- Heusler InHfAu₂: DFT-r2SCAN volume 19 Å³ per atom [experimental value: volume 17.28 Å³/atom (diffraction)]